Computed values

AgBiOSe (P4/nmm) by r2SCAN => mean phonon frequency ⟨ω⟩ for Ag atoms 86 cm-1, mean phonon frequency ⟨ω⟩ for Bi atoms 83 cm-1, mean phonon frequency ⟨ω⟩ for O atoms 339 cm-1, mean phonon frequency ⟨ω⟩ for Se atoms 117 cm-1
Ti4IrGa (C2/m) by r2SCAN => L* value 81, a* coordinate in CIELAB color space -2, CIELAB b* (+ yellow, − blue) 7, CIELAB chroma 7
MgGa2GeN4 (I-42m), Ge vacancy, in the growth that favours it most by r2SCAN with HSE06 band edges (remark: further charges may be stable) => ΔHf (EF = E_VBM + Eg/2) 7.65 eV
Zr12AlSn3 (P4/mmm) by r2SCAN => average volume per atom 22 Å³ per atom
RaBiBS4 (C2/m) by r2SCAN shifted to the HSE06 gap + SOC => refractive index extrapolated to infinite wavelength 2.52, electronic part of the relative permittivity (εel) 6.35, refractive index at 589 nm 2.78, long-wavelength refractive-index anisotropy 0.447, refractive-index anisotropy at 589 nm 0.709, lowest photon energy with direct absorption coefficient α_dir ≥ 1 μm⁻¹ 2.69 eV
NaTl3Cu4Te2O12 (C2/m) by r2SCAN+U => nearest-neighbour bond length d(Te–O) 1.88 Å, nearest-neighbour bond length d(Cu–O) 1.96 Å, nearest-neighbour bond length d(Na–O) 2.38 Å, nearest-neighbour bond length d(Tl–O) 2.60 Å
Mg4SnSb (P4/mmm), neutral Sb-on-Sn antisite, 48-atom cell by HSE06 (remark: doubtful) => DOS within ~0.4 eV of EF 0.370 states/eV per atom
L12 HoGa3 by r2SCAN => plasma frequency 7.3 eV, vF,rms 0.94 ×10⁶ m/s, electron–phonon coupling-weighted log-average phonon energy ħω_log 12 meV, Allen–Dynes root-mean-square phonon frequency ω2 14 meV, EPC constant λ × second moment of the phonon energy ⟨ω²⟩ 140 meV², median phonon energy weighted by α²F(ω)/ω 12 meV
MnGa2SbO8 (Cmmm) by PBEsol+DMFT => maximum long-time d-shell magnetic moment in the paramagnetic phase 2.265 μB, largest equal-time local magnetic moment of any d shell 2.677 μB, quasi-particle mass in units of the bare band mass 1.893
KCuZrS3 (Cmcm), p-type carriers by r2SCAN + SOC (remark: The undoped crystal's own electrons and holes change the coefficient by 10 μV/K or more up to 10¹⁹ per cm³ at 900 K, and the second set's often at heavier doping and lower temperature too. Those values hang on the gap, and on giving electrons and holes the same relaxation time. r2SCAN usually makes a gap too narrow. HSE06 gives these bands a gap of 1.49 eV) => S at carrier concentration 1e+18 cm⁻³ and T = 900 K 179 uV/K, S at carrier concentration 1e+19 cm⁻³ and T = 900 K 420 uV/K, S at carrier concentration 1e+20 cm⁻³ and T = 900 K 248 uV/K, S at carrier concentration 1e+21 cm⁻³ and T = 900 K 84 uV/K
BaMgSnSb2 (Cmc2_1), n-type conduction by HSE06 + SOC => (S²σ/τ)_max at T = 300 K 1.6 ×10¹⁰ W/(m K² s), (S²σ/τ)_max at T = 600 K 5.4 ×10¹⁰ W/(m K² s), (S²σ/τ)_max at T = 900 K 11 ×10¹⁰ W/(m K² s)
interface between α-FeSi2 and silicon(111), with Mg segregated at the interface by r2SCAN => areal energy density of the interface 1.25 J m-2
In3AlP4 (P-43m) by DD-r2SCANH with spin-orbit coupling => excess of the smallest direct bandgap over the fundamental bandgap at the DD-r2SCANH level 0.00 eV
2H-WS2 (P6_3/mmc) by r2SCAN+rVV10 => K/G 1.65, longitudinal elastic wave velocity (vl) 3.73 km s⁻¹, S-wave velocity VS 2.16 km s⁻¹, average sound velocity 2.40 km s⁻¹, Debye characteristic temperature 271 K, minimum lattice contribution to the thermal conductivity 0.64 W/m·K; vs lab value: WS2 (2M (monoclinic, 1T' layers), C2/m): Debye temperature 206.7 K (powder, calorimetric, heat capacity)
BaMg2Si2O7 (C2/c) by r2SCAN => constant-volume specific heat (Cv, 298 K) 0.576 J/g·K
LiBi2PaO6 (P21/c) by r2SCAN => nearest-neighbour bond length d(Li–O) 1.92 Å, nearest-neighbour bond length d(Bi–O) 2.09 Å, nearest-neighbour bond length d(Pa–O) 2.16 Å
RbBS3 (P2_1/c), substitutional fluorine on the sulfur site, site 4e at 0.06 0.7 0.87 by r2SCAN with HSE06 band edges (remark: further charges may be stable) => 0–0 transition energy for electron capture starting from charge state +1 2.09 eV, classical barrier height Eb for radiationless electron capture at defect charge +1 0.05 eV
Ti2BeB3 (Imm2) by r2SCAN => electrical resistivity due to phonon scattering at 300 K in the direction of highest conductivity, calculated with r²SCAN 8.78 μΩ·cm, resistivity anisotropy ρ_max/ρ_min (r2SCAN) 1.09, electron-phonon resistivity at 77 K in the Ziman approximation 0.31 μΩ·cm, phonon-limited temperature coefficient of resistivity α (r2SCAN, 300 K) 0.526 % per K, Drude mean free time of electrons at 300 K from the r2SCAN functional 21.4 fs, Drude plasma frequency calculated with r2SCAN 4.97 eV
1T-PtS2 (P-3m1), at 3 GPa by LDA => average volume per atom 16 Å³ per atom; vs lab value: PtS2 (P-3m1) at ambient pressure: volume 18.26 Å³/atom (diffraction)
LuYV2O8 (I-4m2) by r2SCAN => ab-plane hole mass 4.0 m0, hole effective mass along c 7.6 m0
TeO2 (C2/c), substitutional aluminum on the tellurium site by r2SCAN+rVV10 with HSE06 band edges (remark: further charges may be stable) => E(0/−) - E_VBM 0.34 eV, E_CBM - E(0/−) 3.43 eV
Sr2GaAlSe5 (Cmc2_1), aluminum vacancy, in the growth that favours it most by r2SCAN+rVV10 with HSE06 band edges (remark: further charges may be stable) => defect formation energy at the valence band maximum (q = +3) 0.56 eV, defect formation energy at the valence band maximum (q = +2) 0.37 eV, defect formation energy at the valence band maximum (q = +1) 0.43 eV, defect formation energy at the valence band maximum (q = 0) 1.56 eV, defect formation energy at the valence band maximum (q = -1) 2.47 eV, defect formation energy at the valence band maximum (q = -2) 3.40 eV
YBi2Cu2O4S2 (I4/mmm) by r2SCAN+rVV10 (remark: metallic, and in good metals electrons carry most of the heat) => K/G 1.84, longitudinal elastic wave velocity (vl) 4.42 km s⁻¹, S-wave velocity VS 2.48 km s⁻¹, average sound velocity 2.76 km s⁻¹, Debye characteristic temperature 328 K, minimum lattice contribution to the thermal conductivity 0.83 W/m·K
YBi(PO4)2 (I-4m2), substitutional zirconium on the yttrium site by r2SCAN with HSE06 band edges => number of unpaired electrons (q = +1) 0.00, number of unpaired electrons (q = 0) 1, number of unpaired electrons (q = -1) 0.00
Ca2Al3Si4 (Cmc2_1) by r2SCAN => ⟨q_Bader⟩(Ca) 1.32 e, ⟨q_Bader⟩(Al) 0.86 e, ⟨q_Bader⟩(Si) -1.30 e
Rb3Au7 (Cmmm), (010)-oriented surface, 2 Au termination above Rb and, on the other side, Rb termination above 2 Au by r2SCAN => average surface energy of the two slab faces 0.51 J m-2, average tensile surface stress (τ11 + τ22)/2 0.7 N/m
BeZn3TeS3 (R3m) by PET-MAD-S 1.6 (machine-learned potential) => lowest Γ-point phonon frequency excluding acoustic modes (imaginary reported as negative) 82.67 cm-1
TaO2 (I4_1/a), p-type carriers by HSE06 + SOC (remark: The holes are so heavy that they may hop rather than move in bands, which the calculation assumes) => S at carrier concentration 1e+18 cm⁻³ and T = 900 K 502 uV/K, S at carrier concentration 1e+19 cm⁻³ and T = 900 K 638 uV/K, S at carrier concentration 1e+20 cm⁻³ and T = 900 K 444 uV/K, S at carrier concentration 1e+21 cm⁻³ and T = 900 K 253 uV/K
Mo2RhPt (P4/mmm), neutral rhodium antisite on the molybdenum site, 32-atom cell, from the pure elements by r2SCAN => E_form 0.3 eV
Li3PrBi2 (P-3m1), p-type carriers by r2SCAN + SOC (remark: The undoped crystal's own electrons and holes change the coefficient by 10 μV/K or more up to 10²⁰ per cm³ at 300 K, up to 10²⁰ at 600 K and up to 10²⁰ at 900 K, and the second set's often at heavier doping and lower temperature too. Those values, of which some even have their sign reversed, hang on the overlap, and on giving electrons and holes the same relaxation time. r2SCAN can close a real gap. In the DFT code and without spin-orbit coupling, HSE06 gives these bands no gap) => S at carrier concentration 1e+18 cm⁻³ and T = 600 K -21 uV/K, S at carrier concentration 1e+19 cm⁻³ and T = 600 K -20 uV/K, S at carrier concentration 1e+20 cm⁻³ and T = 600 K -11 uV/K, S at carrier concentration 1e+21 cm⁻³ and T = 600 K 34 uV/K
BaSrTi2OSe2F2 (I4mm) by r2SCAN => oxygen electric field gradient (Vzz) 2.29 ×10²¹ V/m², ηQ(O) 0.00, magnitude of the O quadrupole coupling constant 1.42 MHz, highest O NQR frequency 0.425 MHz, fluorine electric field gradient (Vzz) -1.29 ×10²¹ V/m², ηQ(F) 0.20
ErTiSi (P4/nmm) by r2SCAN => DOS at EF 0.41 per eV per atom